Crystal & Symmetry & System & Functional & Remark & Result & expt. \\
\hline
AgCuSnSe4 & Imma & - & r2SCAN & - & nearest-neighbour bond length d(Cu–Se) 2.51 angstrom; nearest-neighbour bond length d(Ag–Se) 2.54 angstrom; nearest-neighbour bond length d(Sn–Se) 2.66 angstrom & - \\
Tl2AgAuTe2 & P-6m2 & - & HSE06 & - & calculated energy gap including spin-orbit interaction 0.13 eV & - \\
triclinic CaMn$_2$(P$_2$O$_7$)$_2$ & P1 & - & HSE06 & - & max abs(m) in Mn atomic spheres 3.33 μ_B & - \\
rhombohedral Sb$_2$Se$_2$S & R$\bar{3}$m & - & r2SCAN+rVV10 & - & magnetization M 0.0 μB/atom & - \\
tetragonal LaPdAl$_2$Ge & I4mm & - & r2SCAN & - & atomic volume 20 Å3/atom & - \\
BC:H glass (40 at.% B, 55 at.% C and 5 at.% H, 2.944 g/cc) & - & - & r2SCAN+rVV10 & a learned potential made the glass; the glass is under strong stress & vibrational specific heat (harmonic, T = 500 K) 1.43 J/g·K; vibrational specific heat (harmonic, T = 600 K) 1.62 J/g·K & - \\
monoclinic Ge$_2$BiSbSe$_5$ & Cm & - & PBEsol & without LO-TO splitting & highest optical phonon frequency at Γ 187 cm^-1 & - \\
orthorhombic MgZrZnSn & Pmmm & - & r2SCAN & - & atomic volume 20 Å3/atom & - \\
hexagonal CsTi$_3$Bi$_5$ & P6/mmm & - & rev-vdW-DF2 & - & magnetization M 0.0 μB/atom & - \\
cubic CaCeReH$_6$ & F$\bar{4}$3m & - & r2SCAN & - & hydrostatic pressure coefficient of the energy gap -6.9 meV/GPa; calculated derivative of the band gap with respect to ln V 0.51 eV; calculated hydrostatic deformation potential of the lowest direct gap (dE/d ln V) 0.46 eV; logarithmic derivative of the magnetic moment with respect to volume 0.19; B 73.6 GPa & - \\
amorphous Ga22Se78 & - & - & r2SCAN+rVV10 & a learned potential made the glass & vibrational specific heat (harmonic, T = 500 K) 0.318 J/g·K; vibrational specific heat (harmonic, T = 600 K) 0.320 J/g·K & - \\
monoclinic Sr$_2$ScMoO$_6$ & P2$_1$/c & - & HSE06 & - & calculated band-gap energy 1.1 eV & - \\
monoclinic AgAlSe$_2$O$_8$ & C2/m & - & PBEsol & - & G$_H$ 23.52 GPa; E$_{Hill}$ 59.61 GPa; ν$_H$ 0.267; longitudinal sound velocity v$_l$ (polycrystalline) 4.099 km s⁻¹; S-wave velocity of the polycrystalline material 2.310 km s⁻¹; elastic Debye temperature θ$_D$ 323.6 K & - \\
trigonal AuSnNb$_2$S$_4$ & P$\bar{3}$m1 & - & r2SCAN & - & nearest-neighbour bond length d(Au–S) 2.32 angstrom; nearest-neighbour bond length d(Nb–S) 2.47 angstrom; nearest-neighbour bond length d(Sn–S) 2.81 angstrom & - \\
monoclinic C$_6$H$_6$NNaO$_3$S & P2$_1$/c & vacant hydrogen site, position 4e, fractional coordinates 0.14, 0.08, 0.8, with the crystal's decomposition phases as atomic reservoirs & r2SCAN+rVV10 with HSE06 band edges & further charges may be stable & formation energy in the 0 charge state with the Fermi level at the valence band maximum 0.99 eV; formation energy in the -1 charge state with the Fermi level at the valence band maximum 3.73 eV & - \\
hexagonal Hf$_2$Ge & P$\bar{6}$2m & - & r2SCAN & - & λ at the reflectance dip 390 nm; reflectivity at the dip wavelength 37 % & - \\
orthorhombic GaSnTaO$_6$ & Pbcn & (131) surface plane & r2SCAN & - & surface energy 1.4 J m⁻² & - \\
orthorhombic BaTm$_2$NiO$_5$ & Immm & - & r2SCAN+U & - & elastic stiffness C44 66.8 GPa; elastic stiffness C55 111 GPa; elastic stiffness C66 49.6 GPa & - \\
BaTi4S8 & R-3m & - & r2SCAN & - & B 40.9 GPa & - \\
cubic ErGa$_3$ & Pm$\bar{3}$m & - & r2SCAN & - & atomic volume 19 Å3/atom & volume 18.67 Å³/atom (diffraction) \\
orthorhombic SrCrZr$_2$N$_4$ & Cmcm & - & r2SCAN & - & nearest-neighbour bond length d(Cr–N) 1.86 angstrom; nearest-neighbour bond length d(Zr–N) 2.12 angstrom; nearest-neighbour bond length d(Sr–N) 2.63 angstrom & - \\
tetragonal Sc$_4$IrZn$_3$ & P4/mmm & - & r2SCAN & - & imaginary dielectric function ε$_2$ (interband only) at 3 eV 10; imaginary dielectric function ε$_2$ (interband only) at 5 eV 11 & - \\
hexagonal Na$_2$LiP & P6$_3$/mmc & - & PBEsol & - & bulk modulus 30 GPa & - \\
L21 TiCu$_2$Al & - & (001) plane strained biaxially by -1.6% & EAM (force field) & without LO-TO splitting & highest optical phonon frequency at Γ 251 cm^-1 & - \\
tetragonal Pb$_2$Fe$_2$OS$_2$F$_2$ & I4/mmm & (001) plane strained biaxially by -2% & HSE06 & - & atomic volume 16 Å3/atom & - \\
LiCl & P63mc & - & r2SCAN & - & maximum acousto-optical figure of merit n⁶p²/(ρv³) for longitudinal sound waves 3.17 10⁻¹⁵ s³/kg; Brillouin figure (n⁷p²/ρv)_max 88.2 10⁻⁹ m² s/kg; pressure coefficient of the mean refractive index 11.88 10⁻³ per GPa; stress-optical constant C$_{max}$ 4.13 per TPa & - \\
rhombohedral Pb$_3$Si$_5$ & R3m & - & PBEsol & - & softest optical mode frequency at q = 0 (negative if unstable) 30.96 cm^-1 & - \\
tetragonal NiInCu$_2$ & I$\bar{4}$m2 & constrained to the NiAgCu$_2$ lattice & PBEsol & - & softest optical mode frequency at q = 0 (negative if unstable) 138.9 cm^-1 & - \\
orthorhombic CaZn$_{10}$Ga$_2$ & Fmmm & - & r2SCAN & - & electric field gradient V$_{zz}$ at Ca -0.63 ×10²¹ V/m²; asymmetry parameter η of the Ca EFG tensor 0.01; modulus of the calcium nuclear quadrupole coupling e²Qq/h 0.623 MHz; position of the highest-frequency peak in the calcium NQR spectrum 0.133 MHz; electric field gradient V$_{zz}$ at Ga -2.61 ×10²¹ V/m²; asymmetry parameter η of the Ga EFG tensor 0.57 & - \\
Pb2SnHf3O9 & P4/mmm & - & LDA & doubtful: it includes the strain energy of another functional's geometry & heat of formation -2.9 eV per atom & - \\
cubic Ba$_2$ZnRhO$_6$ & Fm$\bar{3}$m & - & r2SCAN & - & nearest-neighbour bond length d(Rh–O) 1.94 angstrom; nearest-neighbour bond length d(Zn–O) 2.09 angstrom; nearest-neighbour bond length d(Ba–O) 2.85 angstrom & - \\
shandite Co$_3$InSnS$_2$ & - & - & r2SCAN & - & average static dielectric constant 51.2; mean polar optical phonon energy 21 meV; average phonon energy 27 meV & - \\